Formula, Space group, Case, Method, Remark, Result, lab value
LiVO2, C2/m, -, r2SCAN+U, -, Pugh's ductility index (B/G) 1.58; longitudinal elastic wave velocity (vl) 7.56 km s⁻¹; shear-wave speed cs 4.43 km s⁻¹; average elastic wave velocity vm 4.91 km s⁻¹; Debye temperature (ΘD) 705 K; minimum lattice contribution to the thermal conductivity 2.1 W m-1 K-1, -
SrCaPd2, Fm-3m, -, DFT (r2SCAN), -, unscreened Drude plasma energy 3.96 eV; lowest plasmon excitation energy 9.53 eV; −Re(ε)/Im(ε) at a wavelength of 633 nm 1.0; solar absorptivity of the opaque material 37 %; luminous transmittance T_lum for a 10 nm thin film 43 %; absorptive part ε2 of the interband dielectric function averaged from 800 to 2500 nm 34, -
sanmartinite (zinc tungstate), -, "fluorine on the oxygen site, site 4g at 0.28 0.39 0.06", r2SCAN with HSE06 band edges, further charges may be stable, E(0/+1) - E_VBM 3.68 eV; E_CBM - E(0/+1) 0.71 eV, -
C8H8Cu2N8, P21/c, -, r2SCAN+rVV10, -, calculated bandgap 2.74 eV, -
SrB2S4, R-3, -, DFT (r2SCAN), -, mean atomic volume 22.6 Å³/atom, volume = 21.93 Å³/atom (diffraction)
LaEu2Pt3Pb3, Amm2, -, DFT (r2SCAN), -, ωp 2.15 eV; rms Fermi velocity ⟨v_F²⟩^(1/2) 2.08 ×10⁵ m/s; product of resistivity and mean free path 25.4 ×10⁻¹⁶ Ω m²; smallest principal plasma frequency 1.62 eV; ħω_p (max) 2.92 eV; product of resistivity and electron mean free path along the most favourable axis 14.6 ×10⁻¹⁶ Ω m², -
Li6AsBi, P-6m2, -, DFT (PBEsol), -, bulk modulus B 31 GPa, -
LiBaGe2, Pnma, p-type transport, r2SCAN with spin–orbit coupling, "The undoped crystal's own electrons and holes change the coefficient by 10 μV/K or more up to 10²¹ per cm³ at 300 K, up to 10²¹ at 600 K and up to 10²¹ at 900 K, and the second set's often at heavier doping and lower temperature too. Those values hang on the overlap, and on giving electrons and holes the same relaxation time. r2SCAN can close a real gap. HSE06 gives these bands no gap", Seebeck coefficient at 600 K and a carrier concentration of 1e+18 cm⁻³ 2 uV/K; Seebeck coefficient at 600 K and a carrier concentration of 1e+19 cm⁻³ 2 uV/K; Seebeck coefficient at 600 K and a carrier concentration of 1e+20 cm⁻³ 2 uV/K; Seebeck coefficient at 600 K and a carrier concentration of 1e+21 cm⁻³ 1 uV/K, -
Ge2Ta2O8(SO4), Cc, -, DFT (r2SCAN), -, frequency of the strongest IR mode 790 1/cm; infrared intensity IIR of the strongest IR-active phonon 2473 km/mol; total IR intensity 20150 km/mol; highest LO frequency of the IR-active modes 1248 1/cm, -
ZrFe4Si2, Pnnm, -, hybrid DFT (HSE06), -, calculated bandgap 0.00 eV, -
RbAlAs2O7, P-1, -, DFT (r2SCAN), -, second-order elastic constant C44 50.3 GPa; second-order elastic constant C55 39.1 GPa; second-order elastic constant C66 50.2 GPa; second-order elastic constant C14 2.6 GPa; second-order elastic constant C15 1.4 GPa; second-order elastic constant C16 0.8 GPa, -
Ti4BiSb, I4mm, -, DFT (r2SCAN), -, unscreened Drude plasma energy 2.12 eV; smallest principal Drude plasma energy ħω_p 1.00 eV; lowest plasmon excitation energy 17.06 eV; solar absorptivity of the opaque material 48 %; luminous transmittance T_lum for a 10 nm thin film 33 %; energy width ΔE of the hyperbolic window 0.00 eV, -